Calculated properties

Q: What does DFT (r2SCAN) give for La4Ir2Pd (space group C2/m, monoclinic)?
A: The plasma frequency is 3.40 eV, the r.m.s. Fermi speed is 4.02 ×10⁵ m/s, the ρ0 × λ is 17.8 ×10⁻¹⁶ Ω m², the minimum plasma energy ħω_p is 3.10 eV, the largest principal value of ωp is 3.78 eV and the product of bulk resistivity and mean free path (ρ0λ) along the optimal axis is 14.3 ×10⁻¹⁶ Ω m².

Q: What does WC give for ordered In0.25Ga0.75P0.25Sb0.75 (space group Pmm2, orthorhombic) (remark: doubtful: it includes the strain energy of another functional's geometry)?
A: The ΔHf is -0.1 eV atom⁻¹.

Task: estimate the DFT (r2SCAN) result for CaCu2GaSi (space group Imm2, orthorhombic).
Answer: real part ε1 of the complex permittivity for 633 nm light 1.8 and ε2 at 633 nm 14

Q: What does hybrid DFT (HSE06) give for Ni6CoMn8O23F (space group P1, triclinic)?
A: The computed band gap is 2.3 eV.

Task: estimate the DFT (r2SCAN) result for Mn5Pt6Al (space group Cmmm, orthorhombic).
Answer: mean net atomic charge of Mn from Bader analysis 0.97 e, mean net atomic charge of Pt from Bader analysis -1.16 e and mean net atomic charge of Al from Bader analysis 2.08 e

Task: estimate the r²SCAN with HSE06 band edges result for antisite sulfur on the zinc sublattice in ordered ZnSe0.75S0.25 (space group R3m, rhombohedral) (3a site at x = 0, y = 0, z = 0, growth conditions giving the lowest defect formation energy).
Answer: energy of formation for net charge +2 with the electron chemical potential at the VBM 2.15 eV, energy of formation for net charge +1 with the electron chemical potential at the VBM 2.14 eV, energy of formation for net charge 0 with the electron chemical potential at the VBM 2.52 eV, energy of formation for net charge -1 with the electron chemical potential at the VBM 4.24 eV and energy of formation for net charge -2 with the electron chemical potential at the VBM 5.39 eV

Task: estimate the DFT (r2SCAN) result for AgAuF4 (space group Fddd, orthorhombic).
Answer: vibrational Helmholtz energy A_vib at 50 K 42 meV/atom, vibrational Helmholtz energy A_vib at 100 K 37 meV/atom, vibrational Helmholtz energy A_vib at 200 K 18 meV/atom, vibrational Helmholtz energy A_vib at 298 K -11 meV/atom, vibrational Helmholtz energy A_vib at 600 K -140 meV/atom and vibrational Helmholtz energy A_vib at 1000 K -369 meV/atom

Q: What does r²SCAN+SOC give for Ba2La2Ge4O13 (space group C2/c, monoclinic)?
A: The spin splitting of the valence band is 0.00 meV, the valence-band spin-splitting constant is 0.00 eV Å, the conduction-electron spin splitting is 0.00 meV and the SOC-induced spin-splitting parameter α (conduction band) is 0.00 eV Å.

Q: What does DFT (PBEsol) give for Fe4Ir (space group I4/m, tetragonal)?
A: The frequency of the lowest Γ-point optical mode (negative values denote imaginary frequencies) is 166.8 cm^-1.

Q: What does hybrid DFT (HSE06) give for Mg2C (space group Fm-3m, cubic) (ε_[111] = +2%, uniaxial)?
A: The volume per atom is 13 Å3/atom.

Q: What does PET-OMat-S (machine-learned potential) give for NbAlCo4 (space group F-43m) (1 + 1 superlattice)?
A: The arithmetic mean of the Voigt and Reuss shear moduli is 71.06 GPa, the Hill Young's modulus EH is 191.1 GPa, the highest phonon frequency at q = 0 for the cell used in the calculation is 386.1 cm^-1, the Poisson's ratio (Voigt–Reuss–Hill average) is 0.345, the longitudinal sound speed in the polycrystalline material is 6.091 km s⁻¹ and the speed of sound (shear waves, polycrystal) is 2.966 km s⁻¹.

Q: What does DFT (r2SCAN) give for Th2PON (space group P3m1, trigonal) (for T = 600 K)?
A: The lattice thermal conductivity is 6.6 W/m-K, the lattice thermal conductivity κl in the absence of isotopic disorder is 6.6 W/m-K, the lattice thermal conductivity at a grain size of 100 nm is 4.2 W/m-K, the phonon thermal diffusivity Dph is 3.2 mm²/s, the constant-volume heat capacity is 2.06 MJ/(m³ K) and the heat-capacity-weighted mean anharmonic linewidth relative to frequency (%) is 2.5.

Task: estimate the r²SCAN+rVV10 result for Rb2SbCl3F2 (space group P-1, triclinic).
Answer: formation energy relative to the convex hull 0.0 meV/atom, cohesive energy Ec 3.49 eV atom⁻¹, mass per unit volume 3.57 g/cm^3 and formation enthalpy with spin-orbit coupling -2.215 eV atom⁻¹

Q: What does r²SCAN+U give for the (11-1) surface of Mg3V7Si5O20 (space group C2/m) (remark: may be polar)?
A: The surface formation energy is 1.9 J/m^2.

Task: estimate the r²SCAN+rVV10 result for CaHg2Cl6 (space group P-1, triclinic).
Answer: formation energy relative to the convex hull 30 meV/atom, cohesive energy Ec 2.76 eV atom⁻¹, mass per unit volume 4.43 g/cm^3 and formation enthalpy with spin-orbit coupling -1.464 eV atom⁻¹

Task: estimate the r²SCAN+rVV10 and r²SCAN result for Cd2AsCl2 (space group P21/c).
Answer: ν of the strongest IR band 172 cm^-1, integrated molar absorption coefficient of the strongest IR band 96.7 km/mol, total infrared intensity 738 km/mol and wavenumber of the highest-lying longitudinal polar phonon 279 cm^-1

Task: estimate the r²SCAN+rVV10 result for TlPb6Bi3 (space group R-3m, rhombohedral).
Answer: computed band gap 0.0 eV

Task: estimate the DFT (r2SCAN) result for CaY2Rh9 (space group R-3m, rhombohedral).
Answer: real part ε1 of the complex permittivity for 633 nm light -13 and ε2 at 633 nm 29

Q: What does DFT (r2SCAN) give for the (001) surface of stishovite (SiO2) (space group P42/mnm)?
A: The surface ionization potential (IP) is 7.1 eV.
When SiO2 (amorphous) is measured, the surface ionisation energy is 9.4 eV.

Q: What does DFT (PBEsol) give for TeO2 (space group Fdd2, orthorhombic) (biaxially strained by +1% in the (001) plane)?
A: The frequency of the lowest Γ-point optical mode (negative values denote imaginary frequencies) is 137.4 cm^-1, the mean clamped-ion dielectric constant is 5.062 and the directionally averaged long-wavelength refractive index is 2.250.
When unstrained TeO2 (P41212) is measured, the refractive index is 2.27 (at 633 nm). When unstrained TeO2 (alpha, tetragonal paratellurite, P41212) is measured, the electronic permittivity is 5.38 (single crystal, along c, 300 K, FT-IR reflectance).

Q: What does r²SCAN+rVV10 shifted to the HSE06 gap give for C2H12N6O6S2Zn (space group Fdd2, orthorhombic)?
A: The RI (long-wavelength limit) is 1.59, the electronic contribution to the dielectric constant is 2.54, the real refractive index (589 nm) is 1.61, the zero-frequency electronic birefringence Δn(0) is 0.045, the birefringence Δn at 589 nm is 0.047 and the Abbe value is 49.

Q: What does r²SCAN with HSE06 band edges give for Mg on La's site in LaZn3As3 (space group Pnma) (in the growth that favours it most)?
A: The energy of formation for net charge 0 with the electron chemical potential at the VBM is 0.82 eV and the energy of formation for net charge -1 with the electron chemical potential at the VBM is 0.83 eV.

Task: estimate the DFT (r2SCAN) result for Cu3TeS2 (space group C2/m, monoclinic).
Answer: interband contribution to ε2 at 0.5 eV 61, interband contribution to ε2 at 0.75 eV 38, interband contribution to ε2 at 1 eV 23, interband contribution to ε2 at 1.25 eV 14, interband contribution to ε2 at 1.5 eV 11 and interband contribution to ε2 at 2 eV 8.3

Task: estimate the r²SCAN+rVV10 with HSE06 band edges result for Al on Si's site in Si2SeS3 (space group Cm) (remark: further charges may be stable).
Answer: ZPL energy for electron capture by the 0 charge state 2.25 eV, relaxation energy for electron capture in charge state 0 0.34 eV, mean phonon energy Eph for capture of an electron by the 0 charge state 50 meV, lower-bound estimate of the Huang–Rhys parameter S for electron trapping in charge state 0 6.8, classical CC-diagram barrier to nonradiative electron trapping by a defect of charge 0 2.71 eV and vertical emission energy for radiative electron capture by the 0 state 1.91 eV